Calculated properties

Compound & Space group & System & Method & Remark & Result & experiment \\
\hline
K$_{2}$Ag$_{2}$SnTe$_{4}$ & Ibam & - & DFT (r2SCAN) & - & net spin moment 0.00 μB/atom & - \\
NaAl$_{2}$Ge & I4/mmm & - & r2SCAN, from the Fermi surface & - & mean plasma frequency 4.34 eV & - \\
SnNbS$_{2}$ & P-3m1 & - & DFT (r2SCAN) & - & atomic volume 21.4 Å3/atom & SnNbS2 (P63/mmc): volume 20.78 Å³/atom (diffraction) \\
MgGeO2 & Amm2 & - & HSE06@PBE & doubtful: the step to a band edge, which was taken from another method's bands, may not hold here & calculated E$_{gap}$ 1.84 eV & - \\
WSiC$_{2}$ & P-4m2 & - & DFT (r2SCAN) & - & atomic volume 11.7 Å3/atom & - \\
D022 titanium trialuminide & - & ε$_{biax}$ = +1.5% in the (001) plane, all other strains zero & DFT (LDA) & - & min. optical phonon freq. at Γ (imag. as negative) 197.3 cm-1 & - \\
Eu$_{2}$Bi$_{2}$Te$_{2}$S$_{3}$ & P-3m1 & - & r2SCAN+D3 & - & ρ$_{calc}$ 6.82 g/cm^3; energy above the convex hull of competing phases 21 meV per atom; total density of states (TDOS) at E$_{F}$ 0.06 per eV per atom & - \\
L12 ScAl3 & Pm-3m & +1.6% biaxial strain in the (111) plane & DFT-PBEsol & - & calculated E$_{gap}$ 0.00 eV & - \\
CsPbBiBr$_{6}$ & P2$_{1}$/m & - & hybrid DFT (HSE06) & - & calculated E$_{gap}$ 3.39 eV & - \\
Nowotny–Juza lithium zinc phosphide & - & -1.5% uniaxial deformation along [001], cell otherwise fixed & PBE0 & - & calculated E$_{g}$^dir 3.168 eV & - \\
hexagonal close-packed rhenium & - & external pressure of 7.5 GPa & PET-MAD-S 1.6 (machine-learned potential) & - & atomic volume 14.3 Å3/atom & Re (P63/mmc) at ambient pressure: volume 14.71 Å³/atom (diffraction) \\
SiSn & P6$_{3}$mc & - & PET-OMAD-S (machine-learned potential) & - & atomic volume 26.9 Å3/atom & - \\
EuSiB2O6 & P1 & - & DFT (r2SCAN) & - & calculated direct band gap 1.50 eV & - \\
SnGe$_{2}$S$_{2}$Te & P3m1 & - & DFT-PBE & - & atomic volume 25.0 Å3/atom & - \\
InBNP & P3m1 & - & r2SCAN+rVV10 & doubtful: the gap is so narrow that the bands may be crossed or inverted & calculated E$_{g}$^dir 0.093 eV & - \\
Rb$_{2}$GeS$_{3}$ & C2/m & - & r2SCAN+rVV10 & - & formation energy per atom -1.12 eV atom⁻¹ & - \\